Simulation summary

Formula & Symmetry & Theory & Remark & Result & measured \\
\hline
tetragonal Rb$_{5}$AuO$_{2}$S & P4/mmm, no. 123 & HSE06 & - & theoretical minimum direct energy gap 2.56 eV; theoretical fundamental gap including spin–orbit effects 2.35 eV; theoretical lowest direct bandgap including spin-orbit interaction 2.51 eV & - \\
TlCa3InTe4 & P-3m1 & r2SCAN & - & theoretical minimum direct energy gap 1.06 eV & - \\
orthorhombic Ga$_{3}$Sb$_{2}$As & Cmc2$_{1}$, no. 36 & HSE06 & - & theoretical minimum direct energy gap 0.94 eV; theoretical fundamental gap including spin–orbit effects 0.74 eV & - \\
In2ZrSe3 & P21/m & HSE06 & - & theoretical minimum direct energy gap 0.47 eV; theoretical fundamental gap including spin–orbit effects 0.35 eV; theoretical lowest direct bandgap including spin-orbit interaction 0.46 eV & - \\
KLiO2 & C2/m & HSE06 & - & theoretical minimum direct energy gap 4.46 eV & - \\
KCuNiF6 & Ima2 & HSE06 & - & theoretical minimum direct energy gap 1.89 eV & - \\
cubic cesium sodium gadolinium hydride Cs$_{2}$NaGdH$_{6}$ & Fm-3m, no. 225 & r2SCAN & - & theoretical minimum direct energy gap 3.06 eV & - \\
cubic praseodymium zirconium oxide Pr$_{2}$Zr$_{2}$O$_{7}$ & Fd-3m, no. 227 & r2SCAN & 4f levels left out & theoretical minimum direct energy gap 4.28 eV & - \\
rhombohedral PbFe(BO$_{3}$)$_{2}$ & R-3, no. 148 & HSE06 & - & theoretical minimum direct energy gap 1.91 eV & - \\
monoclinic americium niobium oxide Am$_{3}$NbO$_{6}$ & P2$_{1}$/c, no. 14 & HSE06 & - & theoretical minimum direct energy gap 1.06 eV & - \\
monoclinic potassium europium vanadium selenide KEuVSe$_{4}$ & P2$_{1}$/m, no. 11 & r2SCAN+rVV10 & - & theoretical minimum direct energy gap 0.09 eV & - \\
tetragonal As2 Cs1 P1 Zn4 & P4/mmm, #123 & HSE06 & - & theoretical minimum direct energy gap 0.50 eV; theoretical fundamental gap including spin–orbit effects 0.42 eV; theoretical lowest direct bandgap including spin-orbit interaction 0.42 eV & - \\
triclinic BaCdAs$_{2}$O$_{7}$ & P-1, no. 2 & HSE06 & - & theoretical minimum direct energy gap 4.70 eV; theoretical fundamental gap including spin–orbit effects 4.62 eV & - \\
monoclinic strontium lanthanum silver sulfide SrLaAgS$_{3}$ & C2/m, no. 12 & HSE06 & - & theoretical minimum direct energy gap 1.87 eV; theoretical fundamental gap including spin–orbit effects 1.85 eV & - \\
C7H5N4Tl & C2/c & HSE06 & - & theoretical minimum direct energy gap 4.30 eV; theoretical fundamental gap including spin–orbit effects 4.08 eV; theoretical lowest direct bandgap including spin-orbit interaction 4.08 eV & - \\
triclinic C$_{10}$H$_{9}$BrCuNS & P-1, no. 2 & r2SCAN+rVV10 & - & theoretical minimum direct energy gap 2.14 eV & - \\
rhombohedral RbRh(SeO$_{4}$)$_{2}$ & R-3, no. 148 & HSE06 & - & theoretical minimum direct energy gap 3.89 eV; theoretical fundamental gap including spin–orbit effects 3.86 eV & - \\
GaNb4S8 & F-43m & r2SCAN0 & - & theoretical minimum direct energy gap 2.17 eV & - \\
Mg3Ti2VN6 & P-1 & HSE06 & - & theoretical minimum direct energy gap 1.46 eV & - \\
monoclinic BiSiF$_{7}$ & P2$_{1}$, no. 4 & HSE06 & - & theoretical minimum direct energy gap 7.61 eV; theoretical fundamental gap including spin–orbit effects 5.95 eV; theoretical lowest direct bandgap including spin-orbit interaction 6.01 eV & - \\
orthorhombic CsSmGeSe$_{4}$ & P2$_{1}$2$_{1}$2$_{1}$, no. 19 & HSEsol & 4f levels left out & theoretical minimum direct energy gap 2.58 eV & band gap 2.2 eV \\
monoclinic barium tin phosphide Ba$_{3}$Sn$_{2}$P$_{4}$ & C2/c, no. 15 & HSE06 & - & theoretical minimum direct energy gap 0.46 eV; theoretical fundamental gap including spin–orbit effects 0.44 eV; theoretical lowest direct bandgap including spin-orbit interaction 0.46 eV & - \\
cubic Sr$_{3}$PN & Pm-3m, no. 221 & HSE06 & - & theoretical minimum direct energy gap 1.30 eV; theoretical fundamental gap including spin–orbit effects 1.29 eV & - \\
tetragonal CsCaHF$_{2}$ & P4/mmm, no. 123 & HSE06 & - & theoretical minimum direct energy gap 5.78 eV; theoretical fundamental gap including spin–orbit effects 5.59 eV & - \\